Simulation summary

As measured, SrVO3 (Pm-3m) has a Sommerfeld coefficient of 8.2 mJ/(mol K²) (from about 0.5 to 20 K, by heat-pulse calorimetry, on a polycrystal). PBEsol+DMFT at 600 K, paramagnetic gives cubic SrVO3 (Pm-3m) a mass renormalisation factor within DMFT of 1.65, a coefficient of the T-linear electronic heat capacity per formula unit in DMFT of 7.8 mJ/(mol K²), an instantaneous local moment (DFT+DMFT) of 1.58 μB, a DMFT local moment m_loc on long timescales of 0.39 μB and a DMFT-calculated electronic gap of the paramagnet of 0.0 eV.
Experiment gives NbN (Fm-3m) a band gap of 0 eV (a metal, no gap). Experiment gives NbN (phase not stated) a Sommerfeld coefficient of 2.6 mJ/(mol K²) (low-temperature specific heat). PBEsol+DMFT at 600 K, paramagnetic predicts that NbN (Fm-3m) has a mass renormalisation factor within DMFT of 1.11, a coefficient of the T-linear electronic heat capacity per formula unit in DMFT of 2.4 mJ/(mol K²), an instantaneous local moment (DFT+DMFT) of 1.59 μB, a DMFT local moment m_loc on long timescales of 0.06 μB and a DMFT-calculated electronic gap of the paramagnet of 0.0 eV.